Calculated properties

Formula; Symmetry; Case; Functional; Result; expt.
In2AlSb3; #44; -; GGA-PBEsol; "lowest Γ-point phonon frequency excluding acoustic modes (imaginary reported as negative) 41.76 cm-1; average linear thermal expansion coefficient at 300 K 4.635 ppm/°C; macroscopic Grüneisen parameter at 300 K 0.534; heat capacity at 300 K under constant pressure 142.74 J/(mol K); entropy at 298.15 K 244.44 J/(mol K)"; -
IrCu; P4/mmm; -; GGA-PBEsol; "lowest Γ-point phonon frequency excluding acoustic modes (imaginary reported as negative) 171.5 cm-1; average linear thermal expansion coefficient at 300 K 10.18 ppm/°C; macroscopic Grüneisen parameter at 300 K 2.430; heat capacity at 300 K under constant pressure 50.56 J/(mol K); entropy at 298.15 K 73.48 J/(mol K)"; -
matlockite-type SrFBr; #129; -; PET-OMAD-S (machine-learned potential); "lowest Γ-point phonon frequency excluding acoustic modes (imaginary reported as negative) 88.56 cm-1; average linear thermal expansion coefficient at 300 K 24.36 ppm/°C; macroscopic Grüneisen parameter at 300 K 1.639; heat capacity at 300 K under constant pressure 73.44 J/(mol K); entropy at 298.15 K 109.71 J/(mol K)"; -
delafossite CuGaO2; -; -; PET-OMAD-S (machine-learned potential); "lowest Γ-point phonon frequency excluding acoustic modes (imaginary reported as negative) 121.2 cm-1; average linear thermal expansion coefficient at 300 K 7.290 ppm/°C; linear thermal expansivity normal to the c-axis at 300 K 10.87 ppm/°C; linear thermal expansion coefficient parallel to the c axis at 300 K 0.128 ppm/°C; macroscopic Grüneisen parameter at 300 K 1.131; heat capacity at 300 K under constant pressure 78.56 J/(mol K)"; -
rutile MgF2; P42/mnm; -; GGA-PBEsol; "lowest Γ-point phonon frequency excluding acoustic modes (imaginary reported as negative) 84.16 cm-1; average linear thermal expansion coefficient at 300 K 9.827 ppm/°C; linear thermal expansivity normal to the c-axis at 300 K 8.074 ppm/°C; linear thermal expansion coefficient parallel to the c axis at 300 K 13.33 ppm/°C; macroscopic Grüneisen parameter at 300 K 0.936; heat capacity at 300 K under constant pressure 61.56 J/(mol K)"; linear thermal expansion coefficient = 11 10⁻⁶/K (polycrystal, hot-pressed), linear thermal expansion coefficient = 8.9 10⁻⁶/K (in the basal plane, 300 K), linear thermal expansion coefficient = 13.7 10⁻⁶/K (along c, 283 K), Grüneisen parameter = 1.21 (298 K), heat capacity = 61.6 J/(mol K) (298 K)
TiNiSb; F-43m; -; PET-OMAD-S (machine-learned potential); "lowest Γ-point phonon frequency excluding acoustic modes (imaginary reported as negative) 210.1 cm-1; average linear thermal expansion coefficient at 300 K 12.37 ppm/°C; macroscopic Grüneisen parameter at 300 K 2.033; heat capacity at 300 K under constant pressure 72.03 J/(mol K); entropy at 298.15 K 98.52 J/(mol K)"; -
TlGaPAs; #160; -; GGA-PBEsol; "lowest Γ-point phonon frequency excluding acoustic modes (imaginary reported as negative) 43.52 cm-1; average linear thermal expansion coefficient at 300 K 6.461 ppm/°C; linear thermal expansivity normal to the c-axis at 300 K 6.326 ppm/°C; linear thermal expansion coefficient parallel to the c axis at 300 K 6.731 ppm/°C; macroscopic Grüneisen parameter at 300 K 0.761; heat capacity at 300 K under constant pressure 93.00 J/(mol K)"; -
γ-TiCu; #129; -; GGA-PBEsol; "lowest Γ-point phonon frequency excluding acoustic modes (imaginary reported as negative) 182.4 cm-1; average linear thermal expansion coefficient at 300 K 10.08 ppm/°C; macroscopic Grüneisen parameter at 300 K 1.562; heat capacity at 300 K under constant pressure 47.62 J/(mol K); entropy at 298.15 K 59.40 J/(mol K)"; -
defect chalcopyrite HgAl2S4; -; -; PET-OMAD-S (machine-learned potential); "lowest Γ-point phonon frequency excluding acoustic modes (imaginary reported as negative) 63.60 cm-1; average linear thermal expansion coefficient at 300 K 8.385 ppm/°C; macroscopic Grüneisen parameter at 300 K 0.606; heat capacity at 300 K under constant pressure 152.74 J/(mol K); entropy at 298.15 K 204.54 J/(mol K)"; -
TiMo3; Cmmm; -; GGA-PBEsol; "lowest Γ-point phonon frequency excluding acoustic modes (imaginary reported as negative) 110.5 cm-1; average linear thermal expansion coefficient at 300 K 5.730 ppm/°C; macroscopic Grüneisen parameter at 300 K 1.550; heat capacity at 300 K under constant pressure 95.36 J/(mol K); entropy at 298.15 K 114.36 J/(mol K)"; -
Zr2TaC2N; #164; -; PET-OMAD-S (machine-learned potential); "lowest Γ-point phonon frequency excluding acoustic modes (imaginary reported as negative) 142.3 cm-1; average linear thermal expansion coefficient at 300 K 5.556 ppm/°C; linear thermal expansivity normal to the c-axis at 300 K 6.120 ppm/°C; linear thermal expansion coefficient parallel to the c axis at 300 K 4.428 ppm/°C; macroscopic Grüneisen parameter at 300 K 1.590; heat capacity at 300 K under constant pressure 113.28 J/(mol K)"; -
scheelite-type CaSeO4; -; -; GGA-PBEsol; "lowest Γ-point phonon frequency excluding acoustic modes (imaginary reported as negative) 141.6 cm-1; average linear thermal expansion coefficient at 300 K 14.19 ppm/°C; macroscopic Grüneisen parameter at 300 K 1.436; heat capacity at 300 K under constant pressure 113.58 J/(mol K); entropy at 298.15 K 114.84 J/(mol K)"; -
ScAlN2; #166; -; GGA-PBEsol; "lowest Γ-point phonon frequency excluding acoustic modes (imaginary reported as negative) 217.3 cm-1; average linear thermal expansion coefficient at 300 K 7.680 ppm/°C; linear thermal expansivity normal to the c-axis at 300 K 7.506 ppm/°C; linear thermal expansion coefficient parallel to the c axis at 300 K 8.026 ppm/°C; macroscopic Grüneisen parameter at 300 K 1.769; heat capacity at 300 K under constant pressure 72.16 J/(mol K)"; -
hcp Ru; #194; -; GGA-PBEsol; "lowest Γ-point phonon frequency excluding acoustic modes (imaginary reported as negative) 201.5 cm-1; average linear thermal expansion coefficient at 300 K 5.835 ppm/°C; linear thermal expansivity normal to the c-axis at 300 K 5.262 ppm/°C; linear thermal expansion coefficient parallel to the c axis at 300 K 6.981 ppm/°C; macroscopic Grüneisen parameter at 300 K 2.091; heat capacity at 300 K under constant pressure 23.78 J/(mol K)"; linear thermal expansion coefficient = 6.7 10⁻⁶/K (polycrystal, 273 to 373 K), linear thermal expansion coefficient = 6.7 10⁻⁶/K (hcp, in the basal plane, 300 K), linear thermal expansion coefficient = 8.6 10⁻⁶/K (hexagonal, along c, 298 K), heat capacity = 23.3 J/(mol K) (cph, 273 K)
HfSnS4; I-4; -; GGA-PBEsol; "lowest Γ-point phonon frequency excluding acoustic modes (imaginary reported as negative) 63.00 cm-1; average high-frequency dielectric constant 5.819; average linear thermal expansion coefficient at 300 K 24.54 ppm/°C; macroscopic Grüneisen parameter at 300 K 0.472; heat capacity at 300 K under constant pressure 137.34 J/(mol K); entropy at 298.15 K 218.82 J/(mol K)"; -
D022 NbNi3; -; -; GGA-PBEsol; "lowest Γ-point phonon frequency excluding acoustic modes (imaginary reported as negative) 182.0 cm-1; average linear thermal expansion coefficient at 300 K 8.932 ppm/°C; linear thermal expansivity normal to the c-axis at 300 K 8.816 ppm/°C; linear thermal expansion coefficient parallel to the c axis at 300 K 9.164 ppm/°C; macroscopic Grüneisen parameter at 300 K 1.911; heat capacity at 300 K under constant pressure 95.20 J/(mol K)"; -
half-Heusler NbFeBi; F-43m; -; GGA-PBEsol; "lowest Γ-point phonon frequency excluding acoustic modes (imaginary reported as negative) 181.9 cm-1; average high-frequency dielectric constant 26.20; average linear thermal expansion coefficient at 300 K 7.640 ppm/°C; macroscopic Grüneisen parameter at 300 K 1.762; heat capacity at 300 K under constant pressure 70.47 J/(mol K); entropy at 298.15 K 95.34 J/(mol K)"; -
Ga3NAs2; #119; -; GGA-PBEsol; "lowest Γ-point phonon frequency excluding acoustic modes (imaginary reported as negative) 63.90 cm-1; average linear thermal expansion coefficient at 300 K 7.223 ppm/°C; macroscopic Grüneisen parameter at 300 K 0.962; heat capacity at 300 K under constant pressure 134.94 J/(mol K); entropy at 298.15 K 174.96 J/(mol K)"; -
rutile-type RuO2; -; -; GGA-PBEsol; "lowest Γ-point phonon frequency excluding acoustic modes (imaginary reported as negative) 179.8 cm-1; average linear thermal expansion coefficient at 300 K 3.153 ppm/°C; macroscopic Grüneisen parameter at 300 K 0.893; heat capacity at 300 K under constant pressure 55.23 J/(mol K); entropy at 298.15 K 47.97 J/(mol K)"; linear thermal expansion coefficient = 3.6 10⁻⁶/K (polycrystal, 293 K), heat capacity = 56.52 J/(mol K) (298 K)
AgCuAl2; #187; -; PET-OMAD-S (machine-learned potential); "lowest Γ-point phonon frequency excluding acoustic modes (imaginary reported as negative) 60.87 cm-1; average linear thermal expansion coefficient at 300 K 21.28 ppm/°C; linear thermal expansivity normal to the c-axis at 300 K 47.34 ppm/°C; linear thermal expansion coefficient parallel to the c axis at 300 K -30.85 ppm/°C; macroscopic Grüneisen parameter at 300 K 2.537; heat capacity at 300 K under constant pressure 97.92 J/(mol K)"; -
gamma-TiAl; -; at 6 GPa; PET-OMAD-S (machine-learned potential); "lowest Γ-point phonon frequency excluding acoustic modes (imaginary reported as negative) 287.5 cm-1; average linear thermal expansion coefficient at 300 K 9.571 ppm/°C; macroscopic Grüneisen parameter at 300 K 1.530; heat capacity at 300 K under constant pressure 44.36 J/(mol K); entropy at 298.15 K 45.02 J/(mol K)"; "TiAl (δ) at ambient pressure: standard entropy = 52.3 J/(mol K) (298 K); TiAl (γ, P4/mmm) at ambient pressure: linear thermal expansion coefficient = 11 10⁻⁶/K (polycrystal, 300 K)"
B20 CoSi; #198; at 3 GPa; PET-OMAD-S (machine-learned potential); "lowest Γ-point phonon frequency excluding acoustic modes (imaginary reported as negative) 194.1 cm-1; average linear thermal expansion coefficient at 300 K 8.285 ppm/°C; macroscopic Grüneisen parameter at 300 K 1.775; heat capacity at 300 K under constant pressure 42.66 J/(mol K); entropy at 298.15 K 40.22 J/(mol K)"; CoSi (P213) at ambient pressure: linear thermal expansion coefficient = 10.6 10⁻⁶/K (300 to 1073 K), heat capacity = 43.6 J/(mol K) (298 K), standard entropy = 43.1 J/(mol K)
epsilon-TiH2; I4/mmm; -; GGA-PBEsol; "lowest Γ-point phonon frequency excluding acoustic modes (imaginary reported as negative) 1145 cm-1; average linear thermal expansion coefficient at 300 K 5.406 ppm/°C; macroscopic Grüneisen parameter at 300 K 1.105; heat capacity at 300 K under constant pressure 27.744 J/(mol K); entropy at 298.15 K 26.982 J/(mol K)"; "heat capacity = 30.3 J/(mol K) (298.15 K), standard entropy = 29.7 J/(mol K) (298.15 K); TiH2 (Fm-3m): linear thermal expansion coefficient = 12.53 10⁻⁶/K (powder, 303 to 673 K, in-situ EXAFS)"
GaAlSb2; #160; -; PET-OMAD-S (machine-learned potential); "lowest Γ-point phonon frequency excluding acoustic modes (imaginary reported as negative) 46.29 cm-1; average linear thermal expansion coefficient at 300 K 6.209 ppm/°C; linear thermal expansivity normal to the c-axis at 300 K 7.228 ppm/°C; linear thermal expansion coefficient parallel to the c axis at 300 K 4.170 ppm/°C; macroscopic Grüneisen parameter at 300 K 0.669; heat capacity at 300 K under constant pressure 93.56 J/(mol K)"; -
AuSb2; #205; at 2 GPa; PET-OMAD-S (machine-learned potential); "lowest Γ-point phonon frequency excluding acoustic modes (imaginary reported as negative) 44.73 cm-1; average linear thermal expansion coefficient at 300 K 8.213 ppm/°C; macroscopic Grüneisen parameter at 300 K 1.370; heat capacity at 300 K under constant pressure 73.53 J/(mol K); entropy at 298.15 K 131.73 J/(mol K)"; AuSb2 (Pa-3) at ambient pressure: heat capacity = 18.5 cal/(mol K) (298 K), standard entropy = 28.5 cal/(mol K) (298 K)
Al2PSb; #160; -; PET-OMAD-S (machine-learned potential); "lowest Γ-point phonon frequency excluding acoustic modes (imaginary reported as negative) 41.34 cm-1; average linear thermal expansion coefficient at 300 K 4.088 ppm/°C; macroscopic Grüneisen parameter at 300 K 0.523; heat capacity at 300 K under constant pressure 87.92 J/(mol K); entropy at 298.15 K 111.04 J/(mol K)"; -
TaNbC2; #166; -; GGA-PBEsol; "lowest Γ-point phonon frequency excluding acoustic modes (imaginary reported as negative) 107.4 cm-1; average linear thermal expansion coefficient at 300 K 5.346 ppm/°C; linear thermal expansivity normal to the c-axis at 300 K 5.423 ppm/°C; linear thermal expansion coefficient parallel to the c axis at 300 K 5.190 ppm/°C; macroscopic Grüneisen parameter at 300 K 1.900; heat capacity at 300 K under constant pressure 74.92 J/(mol K)"; -
Ga2AlP3; #156; -; PET-OMAD-S (machine-learned potential); "lowest Γ-point phonon frequency excluding acoustic modes (imaginary reported as negative) 69.40 cm-1; average linear thermal expansion coefficient at 300 K 3.869 ppm/°C; linear thermal expansivity normal to the c-axis at 300 K 3.547 ppm/°C; linear thermal expansion coefficient parallel to the c axis at 300 K 4.515 ppm/°C; macroscopic Grüneisen parameter at 300 K 0.524; heat capacity at 300 K under constant pressure 129.48 J/(mol K)"; -
LaAgSb2; P4/nmm; at 8 GPa; PET-OMAD-S (machine-learned potential); "lowest Γ-point phonon frequency excluding acoustic modes (imaginary reported as negative) 60.43 cm-1; average linear thermal expansion coefficient at 300 K 12.84 ppm/°C; macroscopic Grüneisen parameter at 300 K 2.089; heat capacity at 300 K under constant pressure 99.36 J/(mol K); entropy at 298.15 K 168.20 J/(mol K)"; LaAgSb2 (P4/nmm) at ambient pressure: linear thermal expansion coefficient = 15 10⁻⁶/K (single crystal, 300 K, capacitive dilatometry of Bud'ko et al.)
Heusler LuNi2Sn; -; -; GGA-PBEsol; "lowest Γ-point phonon frequency excluding acoustic modes (imaginary reported as negative) 100.6 cm-1; average linear thermal expansion coefficient at 300 K 14.72 ppm/°C; macroscopic Grüneisen parameter at 300 K 2.284; heat capacity at 300 K under constant pressure 101.24 J/(mol K); entropy at 298.15 K 158.92 J/(mol K)"; -
Cu2SiO3; #36; -; GGA-PBEsol; "lowest Γ-point phonon frequency excluding acoustic modes (imaginary reported as negative) 64.81 cm-1; average high-frequency dielectric constant 4.779; average linear thermal expansion coefficient at 300 K 8.428 ppm/°C; macroscopic Grüneisen parameter at 300 K 0.521; heat capacity at 300 K under constant pressure 110.46 J/(mol K); entropy at 298.15 K 134.88 J/(mol K)"; -
chalcopyrite GaAlAs2; -; -; GGA-PBEsol; "lowest Γ-point phonon frequency excluding acoustic modes (imaginary reported as negative) 80.81 cm-1; average linear thermal expansion coefficient at 300 K 4.521 ppm/°C; macroscopic Grüneisen parameter at 300 K 0.582; heat capacity at 300 K under constant pressure 90.88 J/(mol K); entropy at 298.15 K 122.40 J/(mol K)"; -